Ti2TaN3 [I4/mmm] / r2SCAN meta-GGA (remark: without LO-TO splitting) / ω_max(Γ): 610 cm^-1
low-temperature monoclinic BaBiO3 [P21/c] / r2SCAN meta-GGA / volume per atom: 16.6 Å^3/atom [measured: volume = 16.36 Å³/atom (diffraction)]
Mo₂SeS₃ [P6̄m2] / r²SCAN+rVV10 / m*_DOS (electrons): 2.7 m_0 / effective density of states for electrons at T = 300 K: 1.1e+20 cm⁻³ / energy of the next conduction band above the lowest one: 0.00 eV / hole effective mass mp*: 0.82 m_0 / hole density-of-states effective mass: 0.81 m_0 / effective density of states in the valence band at 300 K: 1.8e+19 cm⁻³
erbium cobalt silicide Er₂Co₃Si₅ [C2/c] / r2SCAN meta-GGA (remark: 4f levels left out) / calculated energy band gap: 0.00 eV